Computed values

According to DFT (r2SCAN), Na₂Pd₃O₄ (space group Immm) has a static relative permittivity of 11. According to DFT (r2SCAN), Ba₃Lu₂O₆ (space group I4/mmm) has a static relative permittivity of 23. At the DFT (PBEsol) level, zinc-blende beryllium telluride shows a static relative permittivity of 9. According to DFT (r2SCAN), CZTS (Cu₂ZnSnS₄) (space group I4̄2m) has a static relative permittivity of 12. At the r²SCAN+U and HSE06 level, BaCrP₂O₇ (space group P1̄) shows a static relative permittivity of 9. At the DFT (r2SCAN) level, RbInW₂O₈ (space group P3̄m1) shows a static relative permittivity of 6. According to DFT (r2SCAN), PbMg₄Se₅ (space group Imm2) (keeping the PbCd₄Se₅ lattice) has a static relative permittivity of 9. According to r²SCAN+rVV10 and HSE06, KFeSe₂ (space group C2/c) has a static relative permittivity of 9. At the DFT (r2SCAN) level, ordered ZnTe₀.₁₂₅Se₀.₈₇₅ (space group F4̄3m) shows a static relative permittivity of 10. At the DFT (r2SCAN) level, Cs₂ZnF₄ (space group I4/mmm) (keeping the Fr₂ZnF₄ lattice) shows a static relative permittivity of 9. Experiment gives unstrained LaTaO4 (monoclinic P21/c) a static permittivity of 21.2 (ceramic, 300 K, infrared reflectivity fit). At the DFT (PBEsol) level, lanthanum tantalate (LaTaO₄) (space group Cmc2₁) (-1% uniaxial deformation along [010]) shows a static relative permittivity of 45. According to DFT (r2SCAN), Cs₃WO₃F₃ (space group R3) has a static relative permittivity of 8. At the DFT (r2SCAN) level, V₂O₃(SeO₄)₂ (space group C2/c) shows a static relative permittivity of 13. At the r²SCAN+U and HSE06 level, PbNi₃(P₂O₇)₂ (space group P2₁/c) shows a static relative permittivity of 10. According to DFT (r2SCAN), SrEr₂S₄ (space group Pnma) has a static relative permittivity of 15. At the r²SCAN and r²SCAN+rVV10 level, RbSmS2 (space group R-3m) shows a static relative permittivity of 12. According to r²SCAN+U and HSE06, mikasaite (ferric sulfate) has a static relative permittivity of 9. According to r²SCAN+U and HSE06, calcite-type chromium borate has a static relative permittivity of 8. At the DFT (r2SCAN) level, RaCaSeTe (space group R3m) shows a static relative permittivity of 12. At the r²SCAN+U+rVV10 and HSE06 level, MnBr2·2H2O (space group C2/m) (remark: has imaginary modes) shows a static relative permittivity of 8. At the DFT (r2SCAN) level, terbium formate (Tb(HCO₂)₃) (space group R3m) shows a static relative permittivity of 7. At the DFT (PBEsol) level, delafossite YCuO₂ (space group R3̄m) shows a static relative permittivity of 11. According to DFT (r2SCAN), rhombohedral erbium oxyfluoride has a static relative permittivity of 12. In experiments on Mg3(BO3)2 (Pnnm), the static permittivity is 7.2 (powder, microwave dielectric measurement). According to revPBE, kotoite (magnesium orthoborate) has a static relative permittivity of 8. At the DFT (r2SCAN) level, NaTlS (space group P3m1) shows a static relative permittivity of 11. When VO2 (monoclinic, P21/c) is measured, the static permittivity is 30 (low-temperature insulating phase, approximate). At the r²SCAN+U and HSE06 level, paramontroseite vanadium dioxide shows a static relative permittivity of 43. According to DFT (PBEsol), ordered Mg₀.₅Zn₀.₅S₀.₅Se₀.₅ (space group Cc) has a static relative permittivity of 8. At the r²SCAN+U and HSE06 level, GaVO₃ (space group Cmcm) shows a static relative permittivity of 12. According to DFT (r2SCAN), ordered Sr₀.₅Ca₀.₅SnO₃ (space group Pmn2₁) has a static relative permittivity of 16. According to DFT (r2SCAN), Ca3ZnO4 (space group Pmn21) has a static relative permittivity of 10. According to DFT (PBEsol), Na2LiAgAu2C6 (space group C2) has a static relative permittivity of 7. According to r²SCANh, Ag₂HgGeTeS₃ (space group P1) has a static relative permittivity of 13.